DFT results

wurtzite CdS by PBEsol → elastic constant C13 45.42 GPa, elastic constant C33 95.87 GPa, elastic constant C44 14.98 GPa, Poisson's ratio (Hill average) 0.372, longitudinal speed of sound in a polycrystal 4.188 km/s, transverse speed of sound in a polycrystal 1.893 km/s; vs lab value: C13 = 46.2 GPa (hexagonal, single crystal, constant electric field), C33 = 93.97 GPa (quoted from Bolef et al.), C44 = 14.58 GPa (B4 (α-ZnS type), 300 K), Poisson's ratio = 0.364 (isotropic average of measured elastic constants), longitudinal speed of sound = 4500 m/s (hexagonal, point group 6mm, single crystal, extensional mode), transverse speed of sound = 1.84 km/s (wurtzite)
BGaNP [P3m1] by PBEsol → elastic constant C13 50.47 GPa, elastic constant C33 440.4 GPa, elastic constant C44 84.67 GPa, Poisson's ratio (Hill average) 0.212, Vickers hardness (empirical estimate) 18.00 GPa, longitudinal speed of sound in a polycrystal 8.561 km/s